Ce2MoN6Ta (P21/c) was studied in r2SCAN, where its ΔEf equals -1.30 eV per atom.

Within r²SCAN with HSE06 band edges, the Au vacancy (VAu) in AuInS (P21/c) (in the growth that favours it most) is found to have a defect formation energy at the valence band maximum (q = +1) of 0.85 eV and a defect formation energy at the valence band maximum (q = -1) of 2.00 eV.

Co3O8Zn2 (P63mc) was studied in r²SCAN+U shifted to the HSE06 gap, where its long-wavelength limit of the optical refractive index n∞ equals 2.76, its ε_inf equals 7.62, its refractive index at 589 nm equals 3.31, its birefringence in the long-wavelength limit equals 0.338, its double refraction for 589 nm light equals 0.616 and its optical absorption edge at 1 μm⁻¹ (direct transitions only) equals 2.36 eV.

Mg3CdO4 (Pmn21) was studied in r2SCAN, where its O rms displacement from equilibrium along a, ⟨u_a²⟩^(1/2), at 298 K equals 0.081 angstrom, its rms displacement of O along the b axis at 298 K equals 0.082 angstrom and its u_rms of O along c at 298 K equals 0.087 angstrom.

Within HSE06, Bi31CrO32Se16 (Cmm2) is found to have a computed Eg of 1.16 eV.

Within r2SCAN, CoInPtZr (F-43m) (remark: metallic, and in good metals electrons carry most of the heat) is found to have a Pugh's ductility index (B/G) of 2.54, a speed of longitudinal sound waves of 4.68 km/s, a transverse speed of sound of 2.37 km/s, a mean sound velocity vm of 2.66 km/s, a θ_Debye of 308 K and a minimal lattice thermal conductivity (k_min) of 0.79 W m⁻¹ K⁻¹.

Within r²SCAN+rVV10 with HSE06 band edges, antisite Si on the Ga sublattice (SiGa) in AgGaSe4Si (I-4) (in the growth that favours it most) (remark: further charges may be stable) is found to have a defect formation energy at the valence band maximum (q = +1) of -0.59 eV and a defect formation energy at the valence band maximum (q = -1) of 3.36 eV.

amorphous silicon zinc oxide (Zn/(Si+Zn) = 0.28) was studied in r²SCAN+rVV10 (remark: a learned potential made the glass), where its minimum thermal conductivity κ_min at room temperature from the Cahill model equals 0.95 W m⁻¹ K⁻¹, its high-temperature k_min from the Cahill model equals 1.1 W m⁻¹ K⁻¹, its longitudinal sound velocity vl equals 5.17 km/s and its transverse sound velocity equals 3.06 km/s.

Within SevenNet-0 (machine-learned potential), ScZn2 (P-62m) (remark: doubtful: it relaxed to a cell whose proportions differ from the given one's by over 8%) is found to have a ΔEf of -0.38 eV per atom.

IO6RbRh (P312) was studied in r2SCAN, where its hole effective mass in the ab plane equals 3.5 m_0 and its c-axis hole mass mh,c equals 21 m_0.

MgO (P42/mnm) was studied in r2SCAN (remark: without LO-TO splitting), where its highest phonon wavenumber at q = 0 (without LO–TO splitting) equals 635 cm⁻¹. Experiment gives MgO (rocksalt, Fm-3m) a highest zone-centre phonon of 396.5 cm⁻¹ (single crystal, 295 K, infrared reflectance).

Al2Ge2NbTi (Amm2) was studied in r2SCAN, where its mass density equals 5.85 g/cc, its formation energy with respect to competing phases equals 91 meV per atom, its E_coh per atom equals 4.75 eV per atom and its density of states at the Fermi energy equals 0.37 per eV per atom.

Within r2SCAN, LiO6Sr2Tc (P21/c) is found to have a Tc–O nearest-neighbor distance of 1.87 angstrom, a Li–O nearest-neighbor distance of 2.08 angstrom and a Sr–O nearest-neighbor distance of 2.54 angstrom.

C9H6N6 (P-1) was studied in r²SCAN+rVV10, where its ΔE_hull equals 249 meV per atom, its E_coh per atom equals 5.26 eV per atom and its mass density equals 1.63 g/cc.

Co2Mn3O8 (Pmn21) was studied in r²SCAN+U, where its cell volume per atom equals 10.1 A^3/atom. In experiments on Co2Mn3O8 (Pmn21), the volume is 10.16 Å³/atom (diffraction).

Within r2SCAN, MoTa3 (P21/m) is found to have a bulk modulus of 217 GPa.

The (100) surface of B2 RhGa (Pm-3m) was studied in r2SCAN, where its vacuum work function equals 4.38 eV.

Within r2SCAN, the (0001) facet of AsOsZr (P-62m) (Zr3As-terminated, with Os3As2 beneath) is found to have a vacuum work function of 4.03 eV.

HgMnSe2 (R-3m) was studied in r²SCAN + spin-orbit coupling, where its m_orb(Hg) for M ∥ c equals 0.001 Bohr magnetons and its Hg orbital moment for magnetization along the a axis equals 0.003 Bohr magnetons.

Within r2SCAN, GeHfPt5 (P4/mmm) is found to have a shear modulus G of 85.4 GPa, a Young modulus of 227 GPa, a negative ratio of transverse to axial strain of 0.33, a mass density of 17.9 g/cc, a bulk modulus of elasticity of 225 GPa and a universal anisotropy index A^U of 0.17.

GaSe2Tl (I4/mcm) was studied in r²SCAN + spin-orbit coupling (remark: The undoped crystal's own electrons and holes change the coefficient by 10 μV/K or more up to 10¹⁸ per cm³ at 600 K and up to 10¹⁹ at 900 K, and the second set's often at heavier doping and lower temperature too. Those values hang on the gap, and on giving electrons and holes the same relaxation time. r2SCAN usually makes a gap too narrow. HSE06 gives these bands a gap of 0.73 eV), where its thermopower of the undoped material at room temperature assuming DOS-proportional scattering equals -718 μV/K, its thermopower of the undoped material at 600 K assuming DOS-proportional scattering equals -368 μV/K and its thermopower of the undoped material at 900 K assuming DOS-proportional scattering equals -264 μV/K.

Within PBEsol+DMFT, Ge2NbV2Zr (P4mm) is found to have a largest long-lived d-shell local moment in the paramagnetic state of 0.126 Bohr magnetons and a largest equal-time local magnetic moment of any d shell of 1.835 Bohr magnetons.

Within r2SCAN, GaGeMn (I4/mmm) is found to have a ΔEf of -0.11 eV per atom.

Within HSEsol, Ge2Sb2Se5 (Cm) (+1.5% uniaxial strain along [100], other dimensions held) (remark: doubtful: the cells may differ in a second way, such as a distortion that only some of them made, so their differences needn't come from the stated change) is found to have a computed lowest direct bandgap of 0.329 eV.